DFT results

| formula | space group | system | observed | functional | average volume per atom [Å^3/atom] |
|---|---|---|---|---|---|
| InAuPd3 | Cmcm | - | - | r2SCAN meta-GGA | 17 |
| InZnCa4 | C2/c | - | - | r2SCAN meta-GGA | 32 |
| K2CsAs | Fm-3m | - | - | r2SCAN+rVV10 | 34 |
| SrGeTeO6 | P312 | - | volume 13.34 Å³/atom (diffraction) | GGA-PBEsol | 14 |
| α-PbO2-type GeO2 | Pbcn | -1% isotropic strain within the (010) plane | unstrained GeO2 (P42/mnm): volume 9.22 Å³/atom (diffraction) | GGA-PBEsol | 9 |
| La3ScO | Pm-3m | - | - | MACE-MPA-0 (machine-learned potential) | 27 |
| rutile-type SiO2 | - | - | volume 7.77 Å³/atom (300 K, diffraction) | rigid-ion Morse (force field) | 8 |
| IrSiTe3 | R-3 | - | - | HSE06+D3 | 24 |